Experimental results

According to lab measurements, NiCrO4 (Cmcm, 24 atoms per cell, powder, X-ray diffraction) has a conventional cell volume of 277.6 Å³.
In the laboratory, H9C5SNO3 (P-1, 38 atoms per cell, 293 K, diffraction) shows a conventional cell volume of 394.6 Å³.
In the laboratory, BaS3 (P21212, 16 atoms per cell, diffraction) shows a conventional cell volume of 386.6 Å³.
In the laboratory, TiCu4 (Pnma, 20 atoms per cell, electron diffraction) shows a conventional cell volume of 254.3 Å³.